DFT results

formula  space group  system  measured  method  result
K2S2  P-62m  -  -  r²SCAN  electronic permittivity by r2SCAN 3.01
CoMnS2  P-4m2  -  -  r²SCAN  largest atomic moment 4.07 μB; magnetisation 0.30 T; lead of parallel spins over the best other order -229 meV per magnetic atom
TlCuMn2Te4  Cmcm  -  -  r2SCAN+rVV10  volume 26.1 Å³/atom
rhombohedral NaN3  -  -  -  WC  lowest optical phonon at the zone centre (negative if imaginary) 123.3 cm⁻¹
GaN  -  (0001)-plane biaxial strain: -0.75%  unstrained GaN (P63mc): volume = 11.52 Å³/atom (diffraction)  PET-OMAD-S (machine-learned potential)  volume 11.3 Å³/atom
Na2MgIn2S5  R3m  -  -  r2SCAN+rVV10  energy of formation -1.21 eV/atom
Ag2CuTi  P3m1  -  -  PET-OMat-S (machine-learned potential)  lowest optical phonon at the zone centre (negative if imaginary) 49.42 cm⁻¹
Ru2RhAg  P3m1  -  -  PBEsol  elastic Debye temperature 405.1 K
SbTeI  C2/m  -  formation enthalpy = -55.9 kJ/mol (at 298 K, by electromotive force measurements)  r²SCAN  energy of formation -0.27 eV/atom
KNiO2  C2/m  start: r²SCAN  -  spin-polarised G0W0 from r2SCAN (with PBE+U's spin-orbit coupling added)  band gap by G0W0 from r2SCAN with spin-orbit coupling 1.50 eV; splitting of the conduction edge between the spins by G0W0 from r2SCAN with spin-orbit coupling 0.00 eV; margin from the conduction edge up to the lowest empty d level by G0W0 from r2SCAN with spin-orbit coupling 0.00 eV
K2Te2  P-62m  -  -  r²SCAN  electronic permittivity 4.36
Cu2Fe5S8  P1  -  -  r²SCAN  density 3.82 g/cm³; cohesive energy 4.17 eV/atom
B2NP  P3m1  -0.75% biaxial strain in the (0001) plane  -  GFN1-xTB (tight binding)  volume 8.9 Å³/atom
CaGa  Cmcm  -  a = 4.193, b = 11.447, c = 4.385 Å (diffraction, on the paper's own axes)  PBEsol  density 3.677 g/cm³; mean distance to the nearest neighbour 2.885 Å; lattice constant a 3.949 Å; lattice constant b 11.47 Å
AgNaBr2  R-3m  Se_Br defect, 1 out of 14  -  SevenNet-l3i5+D3(BJ) (machine-learned potential)  substitution energy 1.76 eV
cinnabar-type HgSe  -  -  HgSe (F-43m): density = 8.25 g/cm³ (300 K), cohesive energy = 1.82 eV per atom (298 K)  r2SCAN+rVV10  density 8.89 g/cm³; energy above competing phases -168 meV/atom; cohesive energy 1.98 eV/atom